With DFT-r2SCAN, we obtain for hexagonal Ti2PdPtAl2 (P-6m2, No. 187) a volume of 15.3 Å³ per atom.
Calculations on Na3Pd3Cd2 (P-62m) with DFT-r2SCAN yield a volume of 19.5 Å³ per atom.
Calculations on rhombohedral AuAgF6 (R-3, No. 148) with DFT-r2SCAN yield a volume of 16.0 Å³ per atom.
With DFT-PBEsol, we obtain for D1a MoNi4 (-1.5% biaxial strain in the (001) plane) a volume of 11.1 Å³ per atom. As measured, unstrained MoNi4 (I4/m) has a volume of 11.66 Å³/atom (diffraction).
With DFT-r2SCAN, we obtain for monoclinic CaMg9Al3 (C2/m, No. 12) a volume of 22.1 Å³ per atom.
Calculations on orthorhombic ordered Al0.5Ga0.5 (Amm2, No. 38) (1 + 1 superlattice) with WC yield a volume of 17.8 Å³ per atom.
With r²SCAN+rVV10, we obtain for Nb3MnP4 (Amm2) a volume of 16.0 Å³ per atom.
With DFT-r2SCAN, we obtain for rhombohedral K2BaBe2F8 (R-3m, No. 166) a volume of 13.8 Å³ per atom.